- lanthanum lutetium selenide La₂LuSe₃ [#164]: r2SCAN+rVV10 volume-normalized absorption cross section of a small nanosphere in water (400–700 nm) 41 μm²/μm³, volume-normalized absorption cross section of a small nanosphere in water (700–1350 nm) 12 μm²/μm³
- scandium hafnium zirconium phosphide ScHf₂ZrP₄ [#10]: DFT (r2SCAN) average volume per atom 18 A^3/atom
- AgAlO₂ (silver aluminium oxide) [#194]: DFT (r2SCAN) EFG Vzz (O) 3.90 ×10²¹ V/m², oxygen electric field gradient (EFG) asymmetry parameter 0.00, O quadrupolar coupling constant CQ (absolute value) 2.41 MHz, highest NQR transition frequency for O 0.724 MHz
- CaFe4Sb12 [Im-3]: PBE+D3 cell length a 9.078 angstrom [measured: a = 9.156 Å (powder X-ray diffraction)]
- silver copper aluminum telluride AgCuAl₂Te₄ [#82], Te self-interstitial (Teᵢ): hybrid DFT (HSE06) transition level ε(0/+) measured from the VBM 0.13 eV, transition level ε(0/+) measured down from the CBM 1.99 eV, transition level ε(2−/0) measured from the VBM 1.95 eV, transition level ε(2−/0) measured down from the CBM 0.17 eV
- yttrium nickel germanide YNiGe₂ [#71]: DFT (r2SCAN) average Bader charge of Y 1.68 e, average Bader charge of Ni -0.57 e, average Bader charge of Ge -0.56 e
- In₄AsPBi₂ [#82]: hybrid DFT (HSE06) calculated band-gap energy 0.0 eV
- chromium tin phosphide Cr₆SnP [#200]: HSEsol bulk elastic modulus 214 GPa
- intermetallic Ca₃Ag₃Zn₈ [#71]: DFT (r2SCAN) rigidity modulus 27.7 GPa, Young's modulus 72.7 GPa, Poisson coefficient 0.31, calculated density 6.08 g/cm3, bulk modulus under hydrostatic loading 64.9 GPa, universal anisotropy index A^U 0.32
- AlN (aluminium nitride) [#225], vacant N site (Va_N): r2SCAN with HSE06 band edges E_ZPL (electron capture, initial charge +2) 4.74 eV, average phonon energy for electron capture in charge state +2 78 meV, emission peak energy for radiative electron capture in charge state +2 3.73 eV
- intermetallic HfPt₂Ga₂ [#59]: DFT (r2SCAN) bare Drude plasma energy 4.20 eV, smallest principal Drude plasma energy ħω_p 2.61 eV, lowest plasmon energy ħω_pl 14.88 eV, solar-weighted absorptance of an optically thick sample 44 %, visible transmittance T_vis at a film thickness of 10 nm 22 %, width of the hyperbolic region 0.00 eV
- ScTaO₄ (scandium orthotantalate) [#30], Ta on the Sc site (Ta_Sc), under the most favorable growth conditions for the defect: r2SCAN with HSE06 band edges (remark: further charges may be stable) charge-state +2 formation energy (EF at the VB maximum) -8.09 eV, charge-state +1 formation energy (EF at the VB maximum) -3.78 eV, charge-state 0 formation energy (EF at the VB maximum) 1.19 eV, charge-state -1 formation energy (EF at the VB maximum) 5.96 eV, charge-state -2 formation energy (EF at the VB maximum) 10.87 eV